First-principles data

Compound & Space group & System & expt. & Theory & V/N [Å^3/atom] \\
\hline
Bi$_2$InO$_6$ & No. 136 & - & - & r2SCAN & 14 \\
BeCdGe$_2$As$_4$ & No. 82 & - & - & SevenNet-0 (machine-learned potential) & 23 \\
Ti$_7$Cl$_{16}$ & No. 14 & - & Ti7Cl16 (Pnnm): volume 21.57 Å³/atom (diffraction) & r²SCAN+U & 24 \\
Co2PdSe4 & Fd-3m & - & - & r2SCAN & 18 \\
Ta$_{11}$Au$_2$C$_9$ & No. 160 & - & - & r2SCAN & 12 \\
GeMg$_4$O$_5$ & No. 139 & at 15 GPa & - & r2SCAN & 9 \\
In2Te & R-3m & at 4 GPa & - & MACE-MPA-0 (machine-learned potential) & 29 \\
Mg$_2$Pt$_{10}$As$_3$P & No. 5 & - & - & r2SCAN & 17 \\
TiRh5 & Cmmm & at 10 GPa & - & PET-MAD-S 1.6 (machine-learned potential) & 13 \\
Li2BaGeTe4 & I-42m & - & - & r²SCAN+rVV10 & 32 \\
Li$_2$TlTmCl$_6$ & No. 148 & - & - & r²SCAN+rVV10 & 27 \\
Ti$_3$MoIr$_2$ & No. 65 & -0.5% biaxial strain in the (001) plane & - & OFR2 & 15 \\
SrCa6Mg & R-3m & - & - & r2SCAN & 42 \\
SrCa$_2$YSe$_4$ & No. 10 & - & - & r²SCAN+rVV10 & 26 \\
CrFeB & No. 69 & - & - & r2SCAN & 9 \\
SbI$_2$Cl & No. 2 & - & - & r²SCAN+rVV10 & 39 \\
BaLaO & No. 129 & - & - & r2SCAN & 39 \\
Sn$_2$Ge$_4$Te$_7$ & No. 166 & - & - & r²SCAN+rVV10 & 29 \\
Zr$_6$PdSe$_2$ & No. 189 & - & - & r2SCAN & 20 \\
La2N & P-3m1 & - & - & r²SCAN+rVV10 & 26 \\
SrPdSb$_3$ & No. 107 & - & - & PET-OMat-S (machine-learned potential) & 28 \\
K$_2$RuO$_2$ & No. 139 & - & - & HSE06+D3 & 21 \\
α′-CoFe & - & - & volume 11.66 Å³/atom (diffraction) & PBEsol & 11 \\
MgAl$_2$Se$_4$ & No. 121 & -1.5% biaxial strain in the (001) plane & - & TM & 24 \\